Calculated properties

At the HSEsol level, NaAgCl3 (sodium silver chloride) [Cc, monoclinic] shows a formation energy of -1.01 eV/atom. According to DFT (PBE), InBSb2 [P-4m2, tetragonal] has a volume of 26.5 Å³/atom. According to DFT (PBE), YCuP2 (yttrium copper phosphide) [P4/nmm, tetragonal] has a volume of 17.0 Å³/atom. Experimentally, YCuP2 (Cmme) has a volume of 17.13 Å³/atom (diffraction). At the HSE06 hybrid DFT level, PbMoO4 [P4/nbm] shows a calculated band gap of 3.03 eV. According to HSE06@PBE, α-gallium(III) oxide (at 6 GPa) has a calculated band gap of 4.72 eV. As measured, Ga2O3 (α, corundum, R-3c) at ambient pressure has a band gap of 5.1 eV. At the r2SCAN meta-GGA level, TlWO3 [Pm-3m] shows a width of the clear window above the lowest plasmon of 0.47 eV, a width of the hyperbolic range of photon energy of 0.00 eV, a chroma C* of 27, a lightness L* of 37, a redness a* of -3 and a yellowness b* of -27. According to r2SCAN meta-GGA, kesterite CZTS has a density of 4.60 g/cm³, an energy above competing phases of 1 meV/atom and a cohesive energy of 3.62 eV/atom. Experiment gives it a density of 4.564 g/cm³ (kesterite, 300 K, X-ray). At the r2SCAN meta-GGA level, Cs2AsF5 [Cm, monoclinic] shows a volume of 20.5 Å³/atom. According to PBEsol+DMFT at 600 K, paramagnetic, RbKCu2F6 (rubidium potassium copper fluoride) [I422, tetragonal] (double counting: following, kelvin: 600) has a paramagnet's largest lasting local moment along one axis by DMFT of 1.0 μB and a largest instantaneous local moment along one axis by DMFT of 0.98 μB. At the r2SCAN+rVV10 level, CsSi2O3N [Imma, orthorhombic] shows a bulk modulus of 88 GPa. According to DFT (PBEsol), YAgSb2 (yttrium silver antimonide) [P4/nmm, tetragonal] has a volume of 23.5 Å³/atom. At the PBE force theorem level, BaFe2Te4 (barium iron telluride) [I4/m, tetragonal] (transition: Néel) shows a Curie-Weiss temperature by the force theorem of -1486 K, a magnon bandwidth by the force theorem of 217 meV and a magnon speed by the force theorem of 96.2 km/s. According to DFT (PBEsol), CaSSe4 [Cmcm, orthorhombic] has a lowest optical phonon at the zone centre (negative if imaginary) of -25.53 cm⁻¹. At the PET-OMAD-S (machine-learned potential) level, LiI [P63mc] (remark: without LO-TO splitting) shows a highest zone-center phonon of 297 cm-1. In experiments on LiI (Fm-3m), the highest zone-centre phonon is 144 cm⁻¹ (film, far-infrared transmission). According to an optimally tuned hybrid (PBE-based, with a spin-orbit correction), Li3AgCr2O8 [C2/m] has a calculated excess of the least direct gap over the band gap, by the optimally tuned hybrid of 0.00 eV. At the PET-MAD-S 1.6 (machine-learned potential) level, K4CdSb2 [R-3m] shows a formation energy of -0.57 eV/atom. At the DFT (PBE) level, antifluorite sodium selenide shows a volume of 27.3 Å³/atom. In experiments on it, the volume is 26.31 Å³/atom (diffraction). At the GW (G0W0 from r2SCAN) level, calcium phosphide (Ca3P2) [Pnma, orthorhombic] (start: r²SCAN) shows a calculated band gap of 2.09 eV. According to r2SCAN meta-GGA, intermetallic LiPtCu2 [P4/mmm, tetragonal] has a phonon-limited resistivity at 300 K along the best direction in r2SCAN of 4.24 μΩ cm, a ratio of the highest to the lowest resistivity by direction in r2SCAN of 1.03, a phonon-limited resistivity at 77 K by Ziman's formula in r2SCAN of 0.73 μΩ cm, a rise of the phonon-limited resistivity with temperature at 300 K in r2SCAN of 0.365 % per K, a Drude lifetime of the electrons at 300 K in r2SCAN of 22.4 fs and a plasma energy in r2SCAN of 7.11 eV. At the r2SCAN meta-GGA level, Zr3Ge2Sb4 [P4/nmm, tetragonal] (without spin polarization) shows a volume of 22.4 Å³/atom. According to r2SCAN meta-GGA, CoAlCrS4 (cobalt aluminum chromium sulfide) [Imma, orthorhombic] has a magnetic moment of 0.00 μB/atom. According to VASP (HSE06 on PBE+U geometries), Al25Ga5In6N36 doped with magnesium has a level above the valence edge of 0.3413 eV, a log10 of the hole capture coefficient of -5.77 cm³/s, a luminescence energy of 2.68 eV and a radiative electron capture coefficient of 0.340 10⁻¹³ cm³/s. At the DFT (PBE) level, WMoN2 (tungsten molybdenum nitride) [Imm2, orthorhombic] shows a volume of 10.3 Å³/atom. According to DFT (PBE), D022 vanadium trialuminide ([110] axis strained uniaxially by -2.4%) has a mean Fermi velocity of 2.180 10⁵ m/s, an energy relative to the unstrained cell of 8.110 meV/atom and a uniaxial stress, positive in tension of -7.643 GPa. At the r2SCAN+U level, Li2CuCoO4 [Imma] (no spin) shows a formation energy of -1.45 eV/atom. According to PET-OMAD-S (machine-learned potential), D022 titanium trialuminide (at 1.5 GPa) has an elastic constant C44 of 95.17 GPa, a Poisson's ratio (Hill average) of 0.182, a longitudinal speed of sound in a polycrystal of 8.001 km/s, a transverse speed of sound in a polycrystal of 4.987 km/s and an elastic Debye temperature of 658.0 K. As measured, TiAl3 (I4/mmm) at ambient pressure has a Poisson's ratio of 0.18. As measured, TiAl3 (tetragonal, I4/mmm) at ambient pressure has a C44 of 92 GPa (single crystal). As measured, TiAl3 (I4/mmm) at ambient pressure has a Debye temperature of 681 K (single crystal, 295 K, from elastic constants, ultrasonic velocities). According to DFT-LDA, niobium phosphide (NbP) [P-6m2, hexagonal] has an elastic Debye temperature of 568.6 K. At the PBE+D3(BJ) level, an atomically thin sheet of 4H-tin disulfide (5L) shows a cleavage energy of 0.33 J/m2. According to our DFT code (PBEsol), Si: silicon with 1 Cu and 2 H added, and 1 Si removed, in charge state −1, structure 2b6152 has an energy from the start of -1.97 eV. According to r2SCAN meta-GGA, PtUO4 [C2/m] (temperature: 600, doping: 20) has a ratio of the best axis's power factor to that of a mix of grains, with holes of 1.99. At the r2SCAN meta-GGA level, La6Mn4P4O7 [P-4m2, tetragonal] shows a volume of 18.3 Å³/atom. At the HSE06 hybrid DFT level, Li5AsS4Br2 [Amm2, orthorhombic] shows a formation energy of -1.15 eV/atom.